Simulation summary

Formula	Symmetry	Case	Method	Remark	Result	experiment
Nb₂FePdSn₂	I4̄2d, No. 122	electron transport	r²SCAN + SOC	The undoped crystal's own electrons and holes change the coefficient by 10 μV/K or more up to 10¹⁸ per cm³ at 600 K and up to 10¹⁹ at 900 K, and the second set's often at heavier doping and lower temperature too. Those values hang on the gap, and on giving electrons and holes the same relaxation time. HSE06 gives these bands a gap of 0.81 eV	Seebeck coefficient (1e+18 cm⁻³ doping, 900 K) -110 μV K⁻¹; Seebeck coefficient (1e+19 cm⁻³ doping, 900 K) -263 μV K⁻¹; Seebeck coefficient (1e+20 cm⁻³ doping, 900 K) -331 μV K⁻¹; Seebeck coefficient (1e+21 cm⁻³ doping, 900 K) -156 μV K⁻¹	-
Y4Bi3Te	I4/mmm	-	G₀W₀@r²SCAN	-	inelastic lifetime τ of 2 eV electrons in the G0W0 approximation 5.9 fs; electron IMFP at 2 eV (G0W0) 2.0 nm; electron IMFP at 5 eV (G0W0) 1.1 nm; G0W0 quasiparticle lifetime of holes 2 eV below the Fermi level 14.2 fs; hole IMFP at 2 eV (G0W0) 5.3 nm	-
CrNi₁₄Si	P4/mmm, No. 123	-	r²SCAN	-	Cr 3d electron count per atom (filled states) 5.1; occupied Cr 3d band centre relative to EF -2.65 eV; Ni 3d electron count per atom (filled states) 8.8; occupied Ni 3d band centre relative to EF -2.33 eV; Si 3p electron count per atom (filled states) 3.2; occupied Si 3p band centre relative to EF -5.14 eV	-
CdHg₂ZnS₄	Cm, No. 8	-1% axial strain in the [100] direction	Stillinger-Weber (force field)	-	lowest zone-center optical phonon frequency (negative if imaginary) 62.57 cm^-1	-
Pd5Au7	C2/m	-	r²SCAN	-	density of states at the Fermi level with spin-orbit coupling 0.37 per eV per atom	-
AgIn₆Sn₃	P2₁/m, No. 11	-	r²SCAN	-	formation energy from the elements 0.05 eV/atom	-
C₁₂H₁₂N₂O₈S	P1̄, No. 2	-	r²SCAN+rVV10	-	me* (10° from c*) 3.1 m0; me* at 8° from b 4.6 m0	-
Na2GeS3	P21/c	(100) surface	the study of adsorption in HSE06+D4 (starting from r²SCAN+rVV10's structures)	-	HSE06-D4 Ead of H 1.00 eV	-
Cu3PSe4	Pmn21	O on Se's site, site 4b at 0.24 0.66 0.62, in the growth that favours it most	r²SCAN with HSE06 band edges	-	formation energy at the VBM for charge state 0 0.97 eV; formation energy at the VBM for charge state -2 3.27 eV	-
scheelite LiLuF₄	-	-	rev-vdW-DF2	-	compression modulus 87 GPa	bulk modulus = 85 GPa (tetragonal I4_1/a, Birch-Murnaghan fit to experimental P-V data)
alpha-PbO2	Pbcn	+1% uniaxial strain along [100], other dimensions held	PET-OMAD-S+D3(BJ) (machine-learned potential)	-	strain energy Es 0.832 meV per atom; uniaxial tensile stress (negative in compression) 1.963 GPa	-
La2Ni3CuGa4	P-4m2	-	r²SCAN	-	ε1 at 633 nm -7.3; optical dielectric constant (imaginary part, 633 nm) 14	-
AlB₂N₃	P4̄m2, No. 115	-	GGA-PBEsol	-	theoretical band gap Eg 2.13 eV	-
CuGeSiP₃	Cm, No. 8	under biaxial strain of -1.5% in the (100) plane	HSE	-	D(E) averaged from about 0.4 eV below to about 0.4 eV above EF 0.070 states/eV per atom	-
RuB2-type OsB₂	-	-	r²SCAN+rVV10	-	a 2.870 Å; unit-cell edge length b 4.676 Å; unit-cell parameter c 4.071 Å	a = 4.684, b = 2.871, c = 4.075 Å (on the paper's own axes)
YbMnSi	Pnma, No. 62	-	r²SCAN	-	average Bader volume of Yb 16.3 Å^3; average Bader volume of Mn 15.7 Å^3; average Bader volume of Si 25.4 Å^3	-
BaSb2F12	P-1	at 300 K	r²SCAN+rVV10	-	100 × F_cubic/F_harmonic at classical thermal displacements 17; percentage of the inverse lifetime of heat-carrying phonons due to four-phonon collisions 16; off-diagonal contribution to lattice thermal conductivity in percent 20	-
Li15CuAl16O32	P2	-	HSE	-	mass density 2.75 g/cm³; signed distance to the hull of all other phases (positive above) 12 meV per atom	-
Cs2Al2As2O7	Imm2	-	r²SCAN	-	compression modulus 52 GPa	-
Sr₂MgAg₁₆	R3m, No. 160	-	r²SCAN	-	zz component of the Mg electric-field-gradient tensor in its principal axis system 0.25 ×10²¹ V/m²; EFG asymmetry parameter η at the Mg site 0.00; magnitude of CQ(Mg) 1.22 MHz; highest nuclear quadrupole resonance frequency of magnesium 0.365 MHz	-
AcScTeO₆	P312, No. 149	-	MACE-MPA-0+D3(BJ) (machine-learned potential)	-	formation energy from the elements -2.73 eV/atom	-
Al₄Sb₃Te	I4̄2m, No. 121	-	r²SCAN	-	average volume per atom 29.9 A^3/atom	-
Cs₃BAs₂	C2/c, No. 15	-	r²SCAN+rVV10	-	mean force-constant self-term for Cs 27 N/m; mean force-constant self-term for B 246 N/m; mean force-constant self-term for As 138 N/m	-
film of monoclinic V₂O₅ (001) on tetragonal SrAu₂O₄ (100)	-	-	r²SCAN+rVV10	-	work of separation 0.752 J/m^2; shortest nearest-neighbour distance across the interface 2.01 Å; interface dipole 0.892 eV	-
NbSiO₄	I4₁/amd, No. 141	at T = 300 K	r²SCAN	-	ω at 50% κph accumulation (100 nm grains) 137 cm^-1; ω at 90% κph accumulation (100 nm grains) 286 cm^-1	-
Cs₂Ce₂VSe₆	C2/m, No. 12	-	r²SCAN+rVV10	-	μ0M 0.096 T	-
BaTaNbS₆	P3, No. 143	-	r²SCAN+rVV10	-	conduction-band density-of-states effective mass 3.3 m0; effective density of states for electrons at T = 300 K 1.5e+20 per cm³; energy separation to the next conduction band 0.22 eV; valence-band hole effective mass 1.3 m0; density of states effective mass of holes 2.5 m0; valence band effective density of states Nv at 300 K 1e+20 per cm³	-
CsBa₂SnS₄Cl	I4/mcm, No. 140	-	r²SCAN+rVV10	-	minimum Sn–S interatomic distance 2.39 Å; minimum Ba–S interatomic distance 3.10 Å; minimum Ba–Cl interatomic distance 3.27 Å; minimum Cs–Cl interatomic distance 3.55 Å	-
Mn₃Ru	Cmcm, No. 63	99Ru Mössbauer spectroscopy	r²SCAN	-	Ru isomer shift relative to Ru metal -0.12 mm/s; quadrupolar coupling constant at the Ru nucleus -0.02 mm/s; zz component of the Ru electric-field-gradient tensor in its principal axis system -0.30 ×10²¹ V/m²; EFG asymmetry parameter η at the Ru site 0.41	-
Ir₂Si	Pnma, No. 62	-	r²SCAN	-	ΔVZP/V_static 0.31 % of volume; mean atomic volume Vat (T = 300 K) 13.55 A^3/atom; crystal density (300 K) 16.85 g/cm³; static bulk modulus 300 GPa; incompressibility at 0 K 296 GPa; incompressibility at 300 K 290 GPa	density = 17.066 g/cm³ (X-ray)
Pb₂Ti₃O₈	Cmc2₁, No. 36	-	r²SCAN	-	formation energy from the elements -2.65 eV/atom	-
MgHgCd₂S₄	I4̄2m, No. 121	mobile holes (h⁺)	r²SCAN + SOC	-	Seebeck coefficient (1e+18 cm⁻³ doping, 900 K) 764 μV K⁻¹; Seebeck coefficient (1e+19 cm⁻³ doping, 900 K) 566 μV K⁻¹; Seebeck coefficient (1e+20 cm⁻³ doping, 900 K) 368 μV K⁻¹; Seebeck coefficient (1e+21 cm⁻³ doping, 900 K) 180 μV K⁻¹	-